When vacancy-ordered double perovskite Cs2TcCl6 (Fm-3m) is calculated with r2SCAN+rVV10, the volume per atom is 29 Å³ per atom. We ran a learned potential (on structures that it relaxed and DFT didn't) on NaBBr4 (I-42m, #121) (ion: Na, by: vacancy, directions: 1) and found that its ML-potential V_Na hopping barrier E$_{mig}$ for the easiest percolating pathway is 0.33 eV. When hexagonal Li$_{3}$Sb is calculated with BLYP+D3(BJ), the volume per atom is 17 Å³ per atom. Measurements on it find a volume of 19.88 Å³/atom (diffraction). When Cu$_{2}$SrP$_{4}$ (I4/mmm) is calculated with r2SCAN meta-GGA, the density is 4.36 g/cm³, the energy relative to competing phases is 85 meV/atom, the cohesive energy (E$_{coh}$) is 3.76 eV/atom and the density of states at the Fermi level is 0.25 per eV per atom. When an atomically thin sheet of MoSTe (R3m) (1 monolayer) is calculated with PBE+D3(BJ), the cleavage energy is 0.7 J/m². We ran r2SCAN meta-GGA on W$_{2}$Cs$_{2}$O$_{7}$ (P$\bar{3}$m1) and found that its net spin moment is 0.0 μ_B/atom. When Na2NiF4 (Cm) is calculated with r2SCAN+rVV10, the density is 3.41 g/cm³, the energy relative to competing phases is 62 meV/atom and the cohesive energy (E$_{coh}$) is 4.18 eV/atom. When Mo$_{2}$HfPa (Fm$\bar{3}$m) is calculated with PBEsol, quasi-harmonic to first order, the α$_{L}$ (directional mean, 300 K, PBEsol) is 9.1 ppm/°C, the average linear thermal expansion coefficient from 300 to 1000 K calculated with PBEsol is 9.6 ppm/°C and the PBEsol Grüneisen parameter γ at 300 K is 2.05. When zinc-blende GaAs (F$\bar{4}$3m) (-2% biaxial strain parallel to (001)) is calculated with DFT (PBEsol), the density is 5.410 g/cm³, the average nearest-neighbor distance ⟨d$_{NN}$⟩ is 2.435 Å, the shortest Ga–X distance (X in the first shell) is 2.435 Å, the longest Ga bond length in the first coordination shell is 2.435 Å and the strain component in the direction normal to (001) is 1.793 %. In experiments on unstrained GaAs (cubic, F-43m), the density is 5.32 g/cm³ (298 K). We ran BLYP on NaSbF$_{6}$ (Fm$\bar{3}$m) (remark: doubtful) and found that its harmonic mean of the directional hole effective masses is 4.743 m_e. When TaZrC$_{2}$ (P4/mmm) (periodic 1/1 multilayer) is calculated with r2SCAN meta-GGA, the phonon-limited basal-plane resistivity at 300 K is 22.79 uOhm cm, the ρ$_{c}$ (phonon-limited, 300 K) is 16.73 uOhm cm, the electron-phonon coupling constant λ is 0.701 and the mean free path l$_{e}$ of conduction electrons at 300 K is 5.442 nm. We ran DFT (PBE) on Hg4TeS3 (P-43m) and found that its volume per atom is 29 Å³ per atom. We ran DFT (PBEsol) on the (11$\bar{2}$0) surface of Ba$_{2}$PCl (R$\bar{3}$m) (11.4 Å thick) (remark: doubtful: it includes the strain energy of another functional's geometry) and found that its γ$_{surf}$ is 0.6 J/m². We ran r2SCAN+rVV10 on TlRbSe (P3m1) and found that its calculated minimum vertical gap between the valence and conduction bands is 1.83 eV. When WNb (Pm$\bar{3}$m) is calculated with r2SCAN meta-GGA, the electron-phonon resistivity at 300 K is 5 uOhm cm. We ran BEEF-vdW on KBa4Zn2Al3Bi (P-6m2, no. 187) and found that its calculated E$_{g}$ is 0.0 eV.